Simulation summary

* WCr₃ [Cmcm]: r2SCAN average volume per atom 13.4 Å³/atom
* tin(IV) pyrophosphate [Pa3̄]: r2SCAN number of electrons in occupied 2p states per O atom 5.1, DOS-weighted average of E − E_VBM over occupied O 2p states -2.78 eV
* Ba₂PtIn₇ [P4̄m2]: r2SCAN computed energy gap including spin-orbit interaction 0.00 eV
* a-In₀.₆Nb₀.₄O₁.₉ in contact with 4H-SiC: r2SCAN with hybrid band edges (remark: a learned potential made the glass) valence band offset E_v(4H-SiC) − E_v(In₀.₆Nb₀.₄O₁.₉) 2.20 eV
* LiScBr₄ [P2/m]: r2SCAN+SOC spin-splitting energy ΔE (VB) 0.00 meV, valence-band spin-splitting constant 0.00 eV Å, energy separation of the spin-split conduction bands 0.00 meV, spin-splitting parameter α of the conduction band 0.00 eV Å
* Sc₃Sb₂S [P3̄m1]: r2SCAN resistivity–mean free path product along the worst axis 53.8 ×10⁻¹⁶ Ω m²
* potassium hexafluoroantimonate [Fm3̄m], +1% uniaxial strain along [001]: r2SCAN strain-induced change in total energy 0.021 meV/atom, uniaxial stress σ (positive in tension) 0.441 GPa
* LiBF4·H2O [Pnna]: r2SCAN shifted to the HSE06 gap n(0) 1.36, ε_inf 1.84, real refractive index (589 nm) 1.36, zero-frequency electronic birefringence Δn(0) 0.018, Δn at 589 nm 0.018, Abbe number (ν_d) 140
* niobium diselenide [P6₃/mmc]: r2SCAN+rVV10 (remark: metallic, and in good metals electrons carry most of the heat) bulk-to-shear modulus ratio 1.53, longitudinal acoustic velocity 3.63 km/s, shear sound velocity 2.15 km/s, v_m 2.38 km/s, Debye temperature 252 K, glass limit of κ_lat 0.56 W/m-K; vs observed: NbSe2 (layered hexagonal, P63/mmc): Debye temperature = 224 K (single crystal, calorimetric, specific heat)
* film of face-centered cubic Pt(110) on orthorhombic Ge₂ON₂(110): r2SCAN+rVV10 minimum interfacial distance 1.99 Å, interfacial dipole energy -0.180 eV
* Zr₂Sn₃S₁₀ [P3̄m1]: rVV10 computed largest spacing between adjacent energy levels near the Fermi level 0.880 eV, computed HOMO-LUMO gap 0.880 eV
* SrSc₂IrO₆ [P1]: r2SCAN (remark: the magnetic order is undecided) magnetization M 0.00 μB per atom
* IrPb [Cmcm]: SevenNet-l3i5 (machine-learned potential) average volume per atom 21.7 Å³/atom; vs observed: IrPb (P63/mmc): volume = 19.21 Å³/atom (diffraction)
* chalcopyrite magnesium silicon phosphide [I4̄2d], -2.25% uniaxial strain along [001]: r2SCAN computed bandgap 1.48 eV; vs observed: unstrained MgSiP2 (chalcopyrite, I-42d): band gap = 2.34 eV (UV-vis-NIR transmittance)
* BaSn₂IF₅ [Pmma]: r2SCAN hole effective mass along the a axis 0.55 m0, hole eff. mass (b direction) 0.90 m0
* Cs4Sn3Br10 [I4/mmm]: r2SCAN+rVV10 shifted to the HSE06 gap computed onset energy in excess of the band gap E_g 0.00 eV, E_onset (direct absorption, α = 10/μm) 2.16 eV, direct absorption coefficient at 589 nm 9.5 per μm, theoretical maximum power conversion efficiency of a 0.5 μm thick solar cell from direct absorption 32.9 %
* film of orthorhombic FeB(110) on orthorhombic Cu₂GeTe₃(010): r2SCAN+rVV10 work of separation per unit area 1.31 J/m², minimum interfacial distance 2.00 Å, contact potential difference Φ(FeB) − Φ(Cu₂GeTe₃) 0.17 eV
* Ga5N4As [R3m], P substituting for N (site 2 of 4), 1 in 16: MACE-MPA-0 (machine-learned potential) substitution energy E_sub 2.01 eV
* CdMn2SnO6 [R3]: r2SCAN+U Curie temperature (Tc) 243 K, magnetic transition temperature from mean-field theory (MFT) 348 K, T_CW 307 K, spin-wave bandwidth 96 meV, spin-wave stiffness coefficient 105 meV Å², exchange stiffness A 2.9 pJ/m
* Pb₅Mg₂Se₂Te₅ [R3m], +0.5% biaxial strain in the (0001) plane: GFN1-xTB (tight binding) average volume per atom 26.5 Å³/atom
* In8As7P [F-43m]: r2SCAN+rVV10 average linear thermal expansion coefficient at 100 K 2.1 ppm/K, average linear thermal expansion coefficient at 200 K 4.4 ppm/K, average linear thermal expansion coefficient at room temperature 5.1 ppm/K, average linear thermal expansion coefficient at 400 K 5.4 ppm/K, average linear thermal expansion coefficient at 500 K 5.5 ppm/K, average linear thermal expansion coefficient at 700 K 5.6 ppm/K
* C₃₁H₃₂BrN₃O₃ [P1]: HSE06 computed bandgap 3.92 eV
* Zr2NiAs [P21/m]: r2SCAN interband part of Im ε(ω) at a photon energy of 0.5 eV 65, interband part of Im ε(ω) at a photon energy of 0.75 eV 44, interband part of Im ε(ω) at a photon energy of 1 eV 28, interband part of Im ε(ω) at a photon energy of 1.25 eV 18, interband part of Im ε(ω) at a photon energy of 1.5 eV 17, interband part of Im ε(ω) at a photon energy of 2 eV 15
* FrCrV₂O₇ [P2/c]: r2SCAN+U average electron effective mass 7.50 m0